CaZn<sub>2</sub>As<sub>2</sub> (space group P-3m1, #164)
functional: PET-OMAD-S (machine-learned potential)
lowest optical phonon at the zone centre (negative if imaginary): 71.11 cm⁻¹
mean linear thermal expansion coefficient at 300 K: 15.83 10⁻⁶/K
thermal expansion coefficient across the c axis at 300 K: 9.238 10⁻⁶/K
thermal expansion coefficient along the c axis at 300 K: 29.01 10⁻⁶/K
mean Grüneisen parameter at 300 K: 1.508
heat capacity at constant pressure at 300 K: 121.55 J/(mol K)

In<sub>3</sub>GaN<sub>4</sub> (space group P-4m2, #115)
functional: PET-OMAD-S (machine-learned potential)
lowest optical phonon at the zone centre (negative if imaginary): 87.56 cm⁻¹
mean linear thermal expansion coefficient at 300 K: 4.350 10⁻⁶/K
mean Grüneisen parameter at 300 K: 0.823
heat capacity at constant pressure at 300 K: 154.96 J/(mol K)
entropy at 298.15 K: 173.44 J/(mol K)

MgCd2Te3 (space group I-4m2)
functional: GGA-PBEsol
lowest optical phonon at the zone centre (negative if imaginary): 34.81 cm⁻¹
mean linear thermal expansion coefficient at 300 K: 4.932 10⁻⁶/K
mean Grüneisen parameter at 300 K: 0.497
heat capacity at constant pressure at 300 K: 144.66 J/(mol K)
entropy at 298.15 K: 267.78 J/(mol K)

HfGeS (space group P4/nmm, #129)
functional: GGA-PBEsol
mean linear thermal expansion coefficient at 300 K: 8.975 10⁻⁶/K
mean Grüneisen parameter at 300 K: 1.653
heat capacity at constant pressure at 300 K: 70.20 J/(mol K)
entropy at 298.15 K: 88.80 J/(mol K)

niobium phosphide (NbP) (space group I4<sub>1</sub>md, #109)
functional: GGA-PBEsol
mean linear thermal expansion coefficient at 300 K: 5.224 10⁻⁶/K
mean Grüneisen parameter at 300 K: 1.377
heat capacity at constant pressure at 300 K: 42.76 J/(mol K)
entropy at 298.15 K: 42.12 J/(mol K)

Ba<sub>2</sub>TeS (space group P4/mmm, #123)
functional: GGA-PBEsol
mean linear thermal expansion coefficient at 300 K: 20.26 10⁻⁶/K
mean Grüneisen parameter at 300 K: 2.076
heat capacity at constant pressure at 300 K: 101.48 J/(mol K)
entropy at 298.15 K: 189.04 J/(mol K)

Ni<sub>3</sub>Ga<sub>4</sub>Al<sub>3</sub> (space group Im-3m, #229)
functional: a learned potential, quasi-harmonic to first order, at constant pressure, on a structure that the potential relaxed and DFT didn't
heat capacity at constant pressure at 300 K by a learned potential: 235 J/(mol K)

rock-salt tin arsenide (space group Fm-3m, #225)
functional: PBEsol with the coupling to phonons
Sommerfeld coefficient γ: 2.19 mJ/(mol K²)
experiment: Sommerfeld coefficient 2.66 mJ/(mol K²) (from 0.4 to 6 K, by thermal relaxation calorimetry, on a crystal)

niobium monoxide (NbO) (space group Pm-3m, #221)
functional: GGA-PBEsol
lowest optical phonon at the zone centre (negative if imaginary): 164.5 cm⁻¹
mean linear thermal expansion coefficient at 300 K: 4.916 10⁻⁶/K
mean Grüneisen parameter at 300 K: 1.441
heat capacity at constant pressure at 300 K: 40.44 J/(mol K)
entropy at 298.15 K: 39.56 J/(mol K)
experiment: linear thermal expansion coefficient 4.8 10⁻⁶/K (295 to 1123 K, quoted in a table), heat capacity 9.86 cal/(mol K) (298 K), standard entropy 46 J/(mol K) (298 K)

gallium arsenide (GaAs), at p = 6 GPa
functional: PET-OMAD-S (machine-learned potential)
mean linear thermal expansion coefficient at 300 K: 3.082 10⁻⁶/K
mean Grüneisen parameter at 300 K: 0.471
heat capacity at constant pressure at 300 K: 46.04 J/(mol K)
entropy at 298.15 K: 65.46 J/(mol K)
experiment: GaAs (F-43m) at ambient pressure: Grüneisen parameter 0.72 (298 K); GaAs (cubic, F-43m) at ambient pressure: linear thermal expansion coefficient 5.9 10⁻⁶/K; GaAs (zincblende, F-43m) at ambient pressure: heat capacity 50.6 J/(mol K) (300 K), standard entropy 63 J/(mol K) (298 K)

MgAg2Zn (space group Fm-3m)
functional: PET-OMAD-S (machine-learned potential)
lowest optical phonon at the zone centre (negative if imaginary): 98.29 cm⁻¹
mean linear thermal expansion coefficient at 300 K: 23.30 10⁻⁶/K
mean Grüneisen parameter at 300 K: 2.452
heat capacity at constant pressure at 300 K: 100.36 J/(mol K)
entropy at 298.15 K: 160.80 J/(mol K)

Na<sub>2</sub>Mn<sub>5</sub>Ge<sub>2</sub>O<sub>10</sub> (space group C2, #5)
functional: a learned potential, harmonic, on a structure that the potential relaxed and DFT didn't
ratio of the lowest phonon gap's upper edge to its lower (1 if there is no gap) by a learned potential: 1.21
zero-point energy by a learned potential: 63.1 meV per atom
vibrational entropy at 298 K by a learned potential: 408 J/(mol K)

LiIrBeAl (space group F-43m), element: Be
functional: PBEsol, harmonic
ratio of the lowest phonon gap's upper edge to its lower (1 if there is no gap) by PBEsol: 1.6
zero-point energy by PBEsol: 54.3 meV per atom
vibrational entropy at 298 K by PBEsol: 92.4 J/(mol K)
mean frequency of Be's vibrations by PBEsol: 330 cm⁻¹
mean force constant of Be by PBEsol: 60 N/m
root-mean-square displacement of Be along one axis at 0 K by PBEsol: 0.0775 Å

Na3VO4 (space group P21)
functional: a learned potential, harmonic, at constant volume, on a structure that the potential relaxed and DFT didn't
harmonic heat capacity at 298 K by a learned potential: 157.6 J/(mol K)
experiment: Na3VO4 (phase not stated): heat capacity 164.85 J/(mol K) (298 K)

Ca<sub>3</sub>Mg<sub>3</sub>CuTl<sub>2</sub> (space group P-62m, #189)
functional: PBEsol, quasi-harmonic to first order, at constant pressure, with the electrons' part, if any
heat capacity at constant pressure at 300 K by PBEsol: 225.9 J/(mol K)

tantalum diphosphide (TaP2) (space group C2/m, #12)
functional: PET-OMAD-S (machine-learned potential)
lowest optical phonon at the zone centre (negative if imaginary): 131.9 cm⁻¹
mean linear thermal expansion coefficient at 300 K: 4.689 10⁻⁶/K
mean Grüneisen parameter at 300 K: 0.965
heat capacity at constant pressure at 300 K: 65.37 J/(mol K)
entropy at 298.15 K: 70.59 J/(mol K)

hexagonal ReB2 (space group P63/mmc)
functional: PET-OMAD-S (machine-learned potential)
lowest optical phonon at the zone centre (negative if imaginary): 146.7 cm⁻¹
mean linear thermal expansion coefficient at 300 K: 4.177 10⁻⁶/K
thermal expansion coefficient across the c axis at 300 K: 4.395 10⁻⁶/K
thermal expansion coefficient along the c axis at 300 K: 3.740 10⁻⁶/K
mean Grüneisen parameter at 300 K: 1.359
heat capacity at constant pressure at 300 K: 47.49 J/(mol K)
experiment: linear thermal expansion coefficient 4.8 10⁻⁶/K (along c, 300 K, high-temperature X-ray powder diffraction), linear thermal expansion coefficient 4.5 10⁻⁶/K (in the basal plane, 300 K, high-temperature X-ray powder diffraction)

CaCu4Sn2 (space group I4/mcm), element: Ca
functional: a learned potential, harmonic, at constant volume, on a structure that the potential relaxed and DFT didn't
harmonic heat capacity at 298 K by a learned potential: 167.3 J/(mol K)

RbNaO (space group P4/nmm, #129)
functional: PBEsol, quasi-harmonic to first order, at constant pressure
heat capacity at constant pressure at 300 K by PBEsol: 74.4 J/(mol K)

YTaSe4 (space group P2/c)
functional: PET-OMAD-S (machine-learned potential)
lowest optical phonon at the zone centre (negative if imaginary): 49.37 cm⁻¹
mean linear thermal expansion coefficient at 300 K: 9.538 10⁻⁶/K
mean Grüneisen parameter at 300 K: 1.112
heat capacity at constant pressure at 300 K: 144.66 J/(mol K)
entropy at 298.15 K: 232.86 J/(mol K)

CuAu-ordered InGaSb<sub>2</sub>
functional: GGA-PBEsol
mean linear thermal expansion coefficient at 300 K: 6.149 10⁻⁶/K
mean Grüneisen parameter at 300 K: 0.678
heat capacity at constant pressure at 300 K: 96.44 J/(mol K)
entropy at 298.15 K: 166.92 J/(mol K)

TiNiAs (space group P4/nmm, #129)
functional: PBEsol, harmonic
ratio of the lowest phonon gap's upper edge to its lower (1 if there is no gap) by PBEsol: 1
zero-point energy by PBEsol: 38.0 meV per atom
vibrational entropy at 298 K by PBEsol: 83.4 J/(mol K)
harmonic heat capacity at 298 K by PBEsol: 68.7 J/(mol K)

ErYbMg<sub>2</sub> (space group P4/mmm, #123)
functional: PBEsol, quasi-harmonic to first order, at constant pressure, with the electrons' part, if any
heat capacity at constant pressure at 300 K by PBEsol: 101.6 J/(mol K)

IrPd (space group P4/mmm, #123)
functional: GGA-PBEsol
mean linear thermal expansion coefficient at 300 K: 8.211 10⁻⁶/K
mean Grüneisen parameter at 300 K: 2.517
heat capacity at constant pressure at 300 K: 50.26 J/(mol K)
entropy at 298.15 K: 71.34 J/(mol K)

Sc<sub>2</sub>AlIn<sub>5</sub> (space group I4/mmm, #139)
functional: PET-OMAD-S (machine-learned potential)
mean linear thermal expansion coefficient at 300 K: 18.95 10⁻⁶/K
mean Grüneisen parameter at 300 K: 2.180
heat capacity at constant pressure at 300 K: 199.36 J/(mol K)
entropy at 298.15 K: 311.84 J/(mol K)

ZnIn2Se4 (space group I-4)
functional: GGA-PBEsol
mean linear thermal expansion coefficient at 300 K: 8.563 10⁻⁶/K
mean Grüneisen parameter at 300 K: 0.585
heat capacity at constant pressure at 300 K: 167.93 J/(mol K)
entropy at 298.15 K: 279.72 J/(mol K)

In3PSb2 (space group Imm2)
functional: PET-OMAD-S (machine-learned potential)
lowest optical phonon at the zone centre (negative if imaginary): 38.81 cm⁻¹
mean linear thermal expansion coefficient at 300 K: 4.707 10⁻⁶/K
mean Grüneisen parameter at 300 K: 0.528
heat capacity at constant pressure at 300 K: 142.74 J/(mol K)
entropy at 298.15 K: 244.38 J/(mol K)

Ba2CaUO6 (space group P21/c)
functional: PET-OMat corrected by r2SCAN, by thermodynamic integration
heat of fusion by a potential corrected by DFT: 287 kJ/mol
change of volume on melting by a potential corrected by DFT: 19.0 %
melting point: 2428 K

NiCuAl (space group P3m1, #156)
functional: GGA-PBEsol
lowest optical phonon at the zone centre (negative if imaginary): 110.5 cm⁻¹
mean linear thermal expansion coefficient at 300 K: 14.62 10⁻⁶/K
thermal expansion coefficient across the c axis at 300 K: 18.05 10⁻⁶/K
thermal expansion coefficient along the c axis at 300 K: 7.757 10⁻⁶/K
mean Grüneisen parameter at 300 K: 2.061
heat capacity at constant pressure at 300 K: 71.22 J/(mol K)

Ba<sub>3</sub>BiN (space group R3m, #160), element: Ba
functional: PBEsol, harmonic
ratio of the lowest phonon gap's upper edge to its lower (1 if there is no gap) by PBEsol: 1.3
zero-point energy by PBEsol: 20.6 meV per atom
vibrational entropy at 298 K by PBEsol: 245.0 J/(mol K)
mean frequency of Ba's vibrations by PBEsol: 72 cm⁻¹
mean force constant of Ba by PBEsol: 55 N/m
root-mean-square displacement of Ba along one axis at 0 K by PBEsol: 0.048 Å

LiBeBO<sub>3</sub> (space group Cc, #9)
functional: r2SCAN, harmonic, at constant volume
harmonic heat capacity at 298 K by r2SCAN: 78.6 J/(mol K)

chalcopyrite ZnSiAs2 (space group I-42d)
functional: GGA-PBEsol
lowest optical phonon at the zone centre (negative if imaginary): 73.11 cm⁻¹
mean linear thermal expansion coefficient at 300 K: 5.469 10⁻⁶/K
mean Grüneisen parameter at 300 K: 0.706
heat capacity at constant pressure at 300 K: 90.24 J/(mol K)
entropy at 298.15 K: 121.48 J/(mol K)
experiment: standard entropy 133.9 J/(mol K)